First-principles data

At the DFT (r2SCAN) level, hexagonal LuGe in P-62m shows a cell volume per atom of 23 Å^3/atom.
According to PBE0, monoclinic NaAlSi8(CN2)6N8 in P2 has a cell volume per atom of 13 Å^3/atom.
At the hybrid DFT (HSE06) level, monoclinic Na2OsNbO6 in P21/c shows a cell volume per atom of 11 Å^3/atom.
At the DFT (r2SCAN) level, cubic SrCu3Pd4O12 in Im-3 shows a cell volume per atom of 11 Å^3/atom.
At the DFT (r2SCAN) level, orthorhombic Ba2Ca2Mg3Cd in Cmm2 (2 + 2 superlattice) shows a cell volume per atom of 35 Å^3/atom.
According to optB88-vdW, hexagonal NbB2 has a cell volume per atom of 9 Å^3/atom.
At the DFT (r2SCAN) level, rhombohedral V2Cr2Al in R-3m shows a cell volume per atom of 13 Å^3/atom.
According to DFT (r2SCAN), HfFe2Co3 in P-3m1 has a cell volume per atom of 13 Å^3/atom.
According to r²SCAN+U, monoclinic RaCo2(PO4)2·H2O in C2 has a cell volume per atom of 12 Å^3/atom.
According to SOGGA11, cubic CdPdNiIn in F-43m has a cell volume per atom of 17 Å^3/atom.
At the DFT (r2SCAN) level, hexagonal CaIn2As2 in P63/mmc shows a cell volume per atom of 27 Å^3/atom.
According to DFT (r2SCAN), K2ScInO4 in P-6m2 (-1% biaxial strain in the (0001) plane) has a cell volume per atom of 14 Å^3/atom.
According to DFT (r2SCAN), Ti2PtAl in F-43m has a cell volume per atom of 16 Å^3/atom.
According to r²SCAN+rVV10, monoclinic Ba2Ca2Bi3 in C2/m has a cell volume per atom of 40 Å^3/atom.
According to r²SCAN+rVV10, C10H12N4O4 in P21 has a cell volume per atom of 8 Å^3/atom.
At the DFT (r2SCAN) level, orthorhombic LaNiIn in Pnma shows a cell volume per atom of 22 Å^3/atom.
According to HISS, tetragonal GdCoPb5 in P4/mmm (-1% biaxial strain in the (001) plane) has a cell volume per atom of 27 Å^3/atom.
At the DFT (r2SCAN) level, orthorhombic Pd4Ag in Immm shows a cell volume per atom of 15 Å^3/atom.
At the DFT (r2SCAN) level, triclinic Cu9O2(PO4)4(OH)2 in P-1 shows a cell volume per atom of 11 Å^3/atom. Experiment gives Cu9O2(PO4)4(OH)2 (P-1) a volume of 10.77 Å³/atom (297 K, diffraction).
According to DFT (LDA), cubic MgCaAuAg in F-43m has a cell volume per atom of 20 Å^3/atom.
At the SG4 level, InTe-II (at 1.5 GPa) shows a cell volume per atom of 28 Å^3/atom. As measured, InTe (Fm-3m) at ambient pressure has a volume of 29.22 Å³/atom (diffraction).
At the hybrid DFT (HSE06) level, cubic IrPdCuAl in F-43m shows a cell volume per atom of 13 Å^3/atom.
At the r²SCAN+rVV10 level, monoclinic KBSe3 in Cc shows a cell volume per atom of 25 Å^3/atom.
According to DFT (r2SCAN), tetragonal YMnCoSi2 in I-4m2 has a cell volume per atom of 15 Å^3/atom.
According to r²SCAN+U, monoclinic Ag2CuFeO4 in P2/m has a cell volume per atom of 12 Å^3/atom.
According to DFT (r2SCAN), rhombohedral Sc4IrZn2Ga in R-3m has a cell volume per atom of 18 Å^3/atom.
At the DFT (r2SCAN) level, orthorhombic BaPb3O4 in Cmmm shows a cell volume per atom of 19 Å^3/atom.
At the r²SCAN+U level, hexagonal Cr3TeO8 in P63mc shows a cell volume per atom of 11 Å^3/atom.
According to DFT (r2SCAN), orthorhombic LaRuAl4 in Pmma has a cell volume per atom of 19 Å^3/atom.
According to HSEsol, triclinic YbCu15ZnGa15Te32 in P1 has a cell volume per atom of 27 Å^3/atom.
According to DFT (PBEsol), triclinic K2InBiI4Br2 in P1 has a cell volume per atom of 43 Å^3/atom.
According to r²SCAN+rVV10, orthorhombic ordered LaSe0.5S0.5 in Pmmn has a cell volume per atom of 27 Å^3/atom.